Calculated properties

crystal, space group, system, measured, theory, remark, highest Γ-point phonon frequency [cm^-1]
Tl2Ga2Se3Te, No. 160, "+2.4% biaxial strain in the (0001) plane, other dimensions held", -, r²SCAN+D3(BJ), without LO-TO splitting, 274
příbramite (CuSbSe2), Pnma, -, "CuSbSe2 (Pnma): highest zone-centre phonon 223.1 cm⁻¹ (film, far-infrared FTIR)", r²SCAN+rVV10, without LO-TO splitting, 224
Nb3TiN3, No. 71, -, -, SevenNet-l3i5 (machine-learned potential), without LO-TO splitting, 533
TiNbIn2, No. 123, -, -, PET-OMAD-S (machine-learned potential), without LO-TO splitting, 258
BaAg2Sn2, No. 139, -0.75% biaxial strain in the (100) plane, -, PBEsol, without LO-TO splitting, 162
calcium pyroniobate, No. 4, -, -, r²SCAN, without LO-TO splitting, 874
Cd2Pb2SSe2Te, No. 38, -, -, PBEsol, without LO-TO splitting, 240
Lu5TiZn6, No. 71, -, -, PBEsol, without LO-TO splitting, 199
LaYSe3, No. 62, -, -, r²SCAN+rVV10, without LO-TO splitting, 228
Sc2HfIr2, No. 164, -, -, r²SCAN, without LO-TO splitting, 260
Hf2Ni, I4/mcm, -, -, PBEsol, without LO-TO splitting, 225
Eu2PdCuP2, No. 187, -, -, HISS, without LO-TO splitting, 326
AuAlSe2, No. 122, -, -, PBEsol, without LO-TO splitting, 344
C15 ZrCo2, Fd-3m, +0.5% biaxial strain in the (001) plane, -, r²SCAN, without LO-TO splitting, 300
K2MnCl4Br2, No. 139, "+2.4% biaxial strain in the (001) plane, other dimensions held", -, r²SCAN, without LO-TO splitting, 344
HgPbCl6, No. 148, -, -, optB88-vdW, without LO-TO splitting, 237
BaCaSiBi, Pmmm, -, -, PET-OMAD-S (machine-learned potential), without LO-TO splitting, 184
Ba2SrTlO, No. 123, -, -, PBEsol, without LO-TO splitting, 223
NbAg2, No. 191, at 12 GPa, -, r²SCAN, without LO-TO splitting, 223
Sr2ZnPtO6, R-3, -, -, r²SCAN, without LO-TO splitting, 692
ZrAgCu, No. 107, -, -, HSE06, without LO-TO splitting, 206
InAl3As2Sb2, No. 160, at 6 GPa, -, r²SCAN, without LO-TO splitting, 402
CsVTe3, No. 20, -, -, PBEsol, without LO-TO splitting, 310
YCuW2O8, No. 13, -, -, r²SCAN, without LO-TO splitting, 884
MgCrVS4, No. 74, -, -, r²SCAN, without LO-TO splitting, 386
Ti2Pd2GaBi, No. 122, -, -, r²SCAN, without LO-TO splitting, 259
BaAuO2, No. 194, -, -, MACE-MPA-0 (machine-learned potential), without LO-TO splitting, 650
LiAgTiO3, No. 161, -, -, HSE06, without LO-TO splitting, 805
PtPd2, No. 164, "+3% biaxial strain in the (0001) plane, other dimensions held", -, HSE12s, without LO-TO splitting, 169
Sn6SSe4Te, No. 156, -, -, PBEsol, without LO-TO splitting, 201
Zn3Al2SeS5, No. 146, -, -, r²SCAN, without LO-TO splitting, 438
KPO2NH, No. 148, -, -, r²SCAN, without LO-TO splitting, 3298